First-principles data

Formula; Case; Functional; Volume per atom [Å^3/atom]; measured
Mo; P = 5 GPa; r2SCAN; 15.4; Mo (Im-3m) at ambient pressure: volume = 15.59 Å³/atom (diffraction)